Crystal  Space group  Case  lab value  Functional  Volume [Å³ per atom]
Rb3CrCl5  C2/c  -  -  r2SCAN+U  30
Ga2Au  Fm-3m  -  volume = 18.57 Å³/atom (diffraction)  r2SCAN  19
RbPbF3  R3c  -  -  r2SCAN+rVV10  20
PdScAs  P6_3mc  -  -  r2SCAN+rVV10  18
LiBa2CuAs2  P-6m2  -  -  r2SCAN+rVV10  26
Be2Rh2Eu  I4/mmm  -  -  PBE  16
CsHg2AsI2  P-4m2  -  -  r2SCAN+rVV10  38
CsCl-type AgMg  -  -  volume = 18.00 Å³/atom (diffraction)  PBEsol  18
Li2HgSiSe4  I-42m  -  -  HSE06  24
KAgCl2  Pmn21  -  -  r2SCAN  26
AlB2-type ScB2  P6/mmm  at 10 GPa  ScB2 (P6/mmm) at ambient pressure: volume = 10.08 Å³/atom (diffraction)  PET-OMAD-S (machine-learned potential)  9
Ga3IrU2  Pmma  -  -  PBE  18
BaRh2P2  I4/mmm  -  -  r2SCAN  20
PtIrLu2  P4/mmm  -  -  r2SCAN  19
α-SnO  -  (001) in-plane biaxial strain of +1.6%  unstrained SnO (P4/nmm): volume = 18.13 Å³/atom (296 K, diffraction)  PBE+D3(BJ)  18
Ca3CdCr8O16  Pmm2  -  -  r2SCAN+U  12